Formula	Space group	System	Functional	Volume [A^3/atom]	experiment
Br6SnTh	P-1, #2	-	r²SCAN+rVV10	31	-
CdK2Pb	Cmcm, #63	-	DFT (r2SCAN)	39	CdK2Pb (Ama2): volume 38.04 Å³/atom (diffraction)
MgZr(CN2)3	P6322	-	DFT (r2SCAN)	14	-
Re2ScSi2	Pmmn, #59	-	DFT (r2SCAN)	16	-
CaLaSi4Tc4	P4/mmm, #123	-	DFT (r2SCAN)	18	-
Ca2Mn2Ni3O12	P-1, #2	-	r²SCAN+U	11	-
Co3Hf2Ni3Si4	P6/mmm, #191	-	DFT (r2SCAN)	13	-
hcp Zn	P6_3/mmc, #194	+4.5% biaxial strain parallel to (11-20)	DFT (LDA)	15	unstrained Zn (P63/mmc): volume 15.21 Å³/atom (diffraction)
BeC4Zr4	P3m1, #156	-	DFT (r2SCAN)	12	-
CaPt5	P6/mmm, #191	-	MACE-MPA-0 (machine-learned potential)	19	-
CaAg	Cmcm	-	DFT (r2SCAN)	27	volume 27.05 Å³/atom (diffraction)
CsMgF3	P63/mmc	-	DFT (r2SCAN)	18	-